Mg₃Ir₂PtIn₃ (P6̄2m); DFT-r2SCAN; calculated E_g^SOC 0.00 eV
lithium metaborate (Pnma); DFT-HSE06; calculated energy band gap 7.08 eV; vs lab value: LiBO2 (P21/c): optical gap 7.56 eV (vacuum-UV transmission cutoff)
rutile germania, Va_{Ge} center; r2SCAN with HSE06 band edges; donor level (+/0) above E_v 1.13 eV; donor level (+/0) below E_c 2.61 eV
YRu₂IrC (P4/mmm); DFT-r2SCAN; density of states at the Fermi level 0.33 per eV per atom